DFT results

TiTl$_{3}$F$_{6}$ in Immm
functional: HSE06
calculated bandgap: 2.02 eV

Ti$_{3}$S$_{5}$Se in R3
functional: HSE06
calculated bandgap: 0.49 eV

GaGeF7 in C2, no spin
functional: r2SCAN+U+rVV10
calculated bandgap: 4.82 eV

rhombohedral bismuth in R$\bar{3}$m, +2% biaxial strain in the (10-10) plane, other dimensions held
functional: r2SCAN
calculated bandgap: 0.00 eV
expt.: unstrained Bi (R-3m): smallest direct gap = 0.01 eV (semimetal, gap at L point, approximate)

WSSe in Pnnm, two-dimensional structure, 2 layers
functional: HSE06+D3
calculated bandgap: 2.06 eV
expt.: WSSe (P3m1): optical gap = 1.89 eV (film, 1 layer, 4 K, reflectance contrast and photoluminescence)

ScSI in Pmmn
functional: HSE06
calculated bandgap: 2.64 eV

Ti2Mo2C3 in C2/m, +1.5% biaxial strain in the (001) plane
functional: LDA
calculated bandgap: 0.00 eV

Bi$_{2}$Sb$_{2}$STe$_{5}$ in P2/m, +0.5% biaxial strain in the (001) plane
functional: B1WC
calculated bandgap: 0.59 eV

NaErP2S6 in P-31c
functional: HSE06
remark: 4f levels left out
calculated bandgap: 3.61 eV

PdCs$_{2}$PoO$_{6}$ in P$\bar{3}$m1
functional: HSE06
calculated bandgap: 3.36 eV

RbHS (rubidium hydrosulfide) in P2$_{1}$/m
functional: PBEsol
calculated bandgap: 3.05 eV

Tl3In3Se2S4 in C2/m
functional: r2SCAN
calculated bandgap: 0.78 eV